{"compound": "In2SeS", "space_group": "P-6m2", "method": "PBE+D3(BJ)", "volume per atom [Å3/atom]": 27.8}
{"compound": "SrHgO2 (strontium mercury oxide)", "space_group": "P63/mmc", "observed": "SrHgO2 (P3221): volume = 20.14 Å³/atom (diffraction)", "method": "hybrid DFT (HSE06)", "volume per atom [Å3/atom]": 20.4}
{"compound": "intermetallic SrCd4", "space_group": "I4/mmm", "method": "DFT (PBEsol)", "volume per atom [Å3/atom]": 25.8}
{"compound": "B1 YN", "observed": "volume = 14.65 Å³/atom (diffraction)", "method": "r2SCAN+rVV10", "volume per atom [Å3/atom]": 14.6}
{"compound": "rock-salt LaS", "space_group": "Fm-3m", "observed": "volume = 25.08 Å³/atom (diffraction)", "method": "DFT (r2SCAN)", "volume per atom [Å3/atom]": 25.5}
{"compound": "ThGe2", "space_group": "Cmcm", "method": "DFT (r2SCAN)", "volume per atom [Å3/atom]": 23.6}
{"compound": "ZrTe3 (zirconium telluride)", "space_group": "P21/m", "observed": "volume = 28.95 Å³/atom (293 K, diffraction)", "method": "r2SCAN+rVV10", "volume per atom [Å3/atom]": 29.7}
{"compound": "GaAl2As3 (gallium aluminum arsenide)", "space_group": "Imm2", "method": "DFT (PBEsol)", "volume per atom [Å3/atom]": 22.9}